{"compound": "AgBe2GaSe4", "space_group": "I-42m", "method": "r2SCAN", "a-axis lattice thermal conductivity at 300 K (r2SCAN, phonon BTE) [W/mK]": 6.01, "r2SCAN lattice thermal conductivity κ_L in the b direction at 300 K from the phonon Boltzmann equation [W/mK]": 6.01, "lattice thermal conductivity along the c axis at 300 K (BTE, r2SCAN) [W/mK]": 4.77, "phonon mean free path at which the normalized cumulative κ_L reaches 0.5 (BTE with r2SCAN, T = 300 K) [nm]": 69.5, "average lattice thermal conductivity κ_L at 300 K without isotope scattering (Boltzmann transport equation, r2SCAN) [W/mK]": 5.74, "proportion of the scattering of heat-conducting phonons due to four-phonon processes at 300 K with the r²SCAN meta-GGA [%]": 15.3}
{"compound": "SnCa₂O₄", "space_group": "Pbam, orthorhombic", "method": "r2SCAN", "a-axis lattice thermal conductivity at 300 K (r2SCAN, phonon BTE) [W/mK]": 8.71, "r2SCAN lattice thermal conductivity κ_L in the b direction at 300 K from the phonon Boltzmann equation [W/mK]": 8.79, "lattice thermal conductivity along the c axis at 300 K (BTE, r2SCAN) [W/mK]": 16.93, "phonon mean free path at which the normalized cumulative κ_L reaches 0.5 (BTE with r2SCAN, T = 300 K) [nm]": 34.2, "average lattice thermal conductivity κ_L at 300 K without isotope scattering (Boltzmann transport equation, r2SCAN) [W/mK]": 11.66, "four-phonon scattering fraction for heat-carrying modes at 300 K from the Boltzmann transport equation with r2SCAN [%]": 5.4}
{"compound": "SrZr(BO3)2", "space_group": "R-3", "method": "r2SCAN", "a-axis lattice thermal conductivity at 300 K (r2SCAN, phonon BTE) [W/mK]": 5.25, "r2SCAN lattice thermal conductivity κ_L in the b direction at 300 K from the phonon Boltzmann equation [W/mK]": 5.25, "lattice thermal conductivity along the c axis at 300 K (BTE, r2SCAN) [W/mK]": 3.48, "phonon mean free path at which the normalized cumulative κ_L reaches 0.5 (BTE with r2SCAN, T = 300 K) [nm]": 16.6, "average lattice thermal conductivity κ_L at 300 K without isotope scattering (Boltzmann transport equation, r2SCAN) [W/mK]": 4.73, "four-phonon scattering fraction for heat-carrying modes at 300 K from the Boltzmann transport equation with r2SCAN [%]": 9.2}
{"compound": "Gd3InO6", "space_group": "R-3", "method": "r2SCAN", "remark": "without scattering by spins", "a-axis lattice thermal conductivity at 300 K (r2SCAN, phonon BTE) [W/mK]": 11.11, "r2SCAN lattice thermal conductivity κ_L in the b direction at 300 K from the phonon Boltzmann equation [W/mK]": 11.11, "lattice thermal conductivity along the c axis at 300 K (BTE, r2SCAN) [W/mK]": 9.68, "average lattice thermal conductivity κ_L at 300 K without isotope scattering (Boltzmann transport equation, r2SCAN) [W/mK]": 10.70, "lattice thermal conductivity along the most conductive direction at 300 K (BTE, r2SCAN) [W/mK]": 11.11}
{"compound": "monoclinic GeAs", "space_group": "C2/m", "method": "r2SCAN+rVV10", "a-axis lattice thermal conductivity at 300 K (r2SCAN, phonon BTE) [W/mK]": 4.97, "r2SCAN lattice thermal conductivity κ_L in the b direction at 300 K from the phonon Boltzmann equation [W/mK]": 29.38, "lattice thermal conductivity along the c axis at 300 K (BTE, r2SCAN) [W/mK]": 6.52, "phonon mean free path at which the normalized cumulative κ_L reaches 0.5 (BTE with r2SCAN, T = 300 K) [nm]": 86.9, "average lattice thermal conductivity κ_L at 300 K without isotope scattering (Boltzmann transport equation, r2SCAN) [W/mK]": 15.11, "four-phonon scattering fraction for heat-carrying modes at 300 K from the Boltzmann transport equation with r2SCAN [%]": 7.0}
{"compound": "ordered CdTe₀.₂₅Se₀.₇₅", "space_group": "P4̄3m, cubic", "method": "r2SCAN+rVV10", "a-axis lattice thermal conductivity at 300 K (r2SCAN, phonon BTE) [W/mK]": 3.86, "r2SCAN lattice thermal conductivity κ_L in the b direction at 300 K from the phonon Boltzmann equation [W/mK]": 3.86, "lattice thermal conductivity along the c axis at 300 K (BTE, r2SCAN) [W/mK]": 3.86, "phonon mean free path at which the normalized cumulative κ_L reaches 0.5 (BTE with r2SCAN, T = 300 K) [nm]": 80.4, "average lattice thermal conductivity κ_L at 300 K without isotope scattering (Boltzmann transport equation, r2SCAN) [W/mK]": 3.90, "four-phonon scattering fraction for heat-carrying modes at 300 K from the Boltzmann transport equation with r2SCAN [%]": 32.2}
{"compound": "BaTlIO₆", "space_group": "P312, trigonal", "method": "r2SCAN", "a-axis lattice thermal conductivity at 300 K (r2SCAN, phonon BTE) [W/mK]": 2.32, "r2SCAN lattice thermal conductivity κ_L in the b direction at 300 K from the phonon Boltzmann equation [W/mK]": 2.32, "lattice thermal conductivity along the c axis at 300 K (BTE, r2SCAN) [W/mK]": 1.83, "phonon mean free path at which the normalized cumulative κ_L reaches 0.5 (BTE with r2SCAN, T = 300 K) [nm]": 24.2, "average lattice thermal conductivity κ_L at 300 K without isotope scattering (Boltzmann transport equation, r2SCAN) [W/mK]": 2.16, "four-phonon scattering fraction for heat-carrying modes at 300 K from the Boltzmann transport equation with r2SCAN [%]": 10.1}
{"compound": "Hf6PtC4", "space_group": "Cmcm", "method": "r2SCAN", "remark": "without scattering by electrons; metallic, and in good metals electrons carry most of the heat; the lattice part leaves out scattering by electrons, so may be too high", "a-axis lattice thermal conductivity at 300 K (r2SCAN, phonon BTE) [W/mK]": 20.40, "r2SCAN lattice thermal conductivity κ_L in the b direction at 300 K from the phonon Boltzmann equation [W/mK]": 12.76, "lattice thermal conductivity along the c axis at 300 K (BTE, r2SCAN) [W/mK]": 8.40, "average lattice thermal conductivity κ_L at 300 K without isotope scattering (Boltzmann transport equation, r2SCAN) [W/mK]": 14.57, "lattice thermal conductivity along the most conductive direction at 300 K (BTE, r2SCAN) [W/mK]": 20.40}
{"compound": "AgInSnS4", "space_group": "Imma", "method": "r2SCAN", "a-axis lattice thermal conductivity at 300 K (r2SCAN, phonon BTE) [W/mK]": 2.34, "r2SCAN lattice thermal conductivity κ_L in the b direction at 300 K from the phonon Boltzmann equation [W/mK]": 1.95, "lattice thermal conductivity along the c axis at 300 K (BTE, r2SCAN) [W/mK]": 2.47, "phonon mean free path at which the normalized cumulative κ_L reaches 0.5 (BTE with r2SCAN, T = 300 K) [nm]": 55.9, "average lattice thermal conductivity κ_L at 300 K without isotope scattering (Boltzmann transport equation, r2SCAN) [W/mK]": 2.26, "four-phonon scattering fraction for heat-carrying modes at 300 K from the Boltzmann transport equation with r2SCAN [%]": 9.5}
{"compound": "iron pyrite (FeS₂)", "method": "r2SCAN", "a-axis lattice thermal conductivity at 300 K (r2SCAN, phonon BTE) [W/mK]": 42.59, "r2SCAN lattice thermal conductivity κ_L in the b direction at 300 K from the phonon Boltzmann equation [W/mK]": 42.59, "lattice thermal conductivity along the c axis at 300 K (BTE, r2SCAN) [W/mK]": 42.59, "phonon mean free path at which the normalized cumulative κ_L reaches 0.5 (BTE with r2SCAN, T = 300 K) [nm]": 52.8, "average lattice thermal conductivity κ_L at 300 K without isotope scattering (Boltzmann transport equation, r2SCAN) [W/mK]": 46.26, "four-phonon scattering fraction for heat-carrying modes at 300 K from the Boltzmann transport equation with r2SCAN [%]": 7.0, "measured": "thermal conductivity = 40 W/(m K) (polycrystal, 300 K), thermal conductivity = 37.9 W/(m K) (pyrite, 273 K)"}